Crystal  Symmetry  System  Method  Volume [Å³/atom]  measured
Ni5Pt6Sb  Immm, No. 71  -  r²SCAN  14  -
FeNi0.75Pd0.25  P4/mmm, No. 123  random mixed crystal  r²SCAN  12  -
WMo2Ge6  Fmmm, No. 69  -  GGA-PBEsol  15  -
Cu2CrS4  I-42m, No. 121  -  rVV10  20  -
TlSbO3  R-3, No. 148  -  vdW-DF3-opt2  18  TlSbO3 (P6322): volume 17.40 Å³/atom (diffraction)
Fe6BeGa  P4/mmm, No. 123  -  GGA-PBEsol  11  -
Au2Cu  Fmmm, No. 69  ordered I4/mmm structure  EAM (force field)  15  -
FeNi5Te6  R-3, No. 148  -  SevenNet-0 (machine-learned potential)  18  -
VMnCoRu  F-43m, No. 216  -  r²SCAN  13  -
Ti4CoNi  P4/mmm, No. 123  -  r²SCAN  14  -
SiC  C2/m  -2.4% uniaxial strain along [100]  GGA-PBEsol  11  unstrained SiC (R3m): volume 10.36 Å³/atom (diffraction)
BaLaCuRuO6  I-4, No. 82  -  r²SCAN+U  13  -